formula  space group  method  result  measured
Ag₂IrWO₆ (silver iridium tungsten oxide)  P2/m  r2SCAN  formation energy from the elements -1.2 eV/atom  -
Y-Mg-Mn compound YMg₁₄Mn  Amm2  r2SCAN  formation energy from the elements 0.0 eV/atom  -
CsKSnSeS₂  C2/m  r2SCAN+rVV10  calculated minimum direct band gap with spin-orbit coupling 2.52 eV  -
TlCuSe2  I-42d  OFR2  cell volume per atom 25 Å³ per atom  volume 24.81 Å³/atom (diffraction)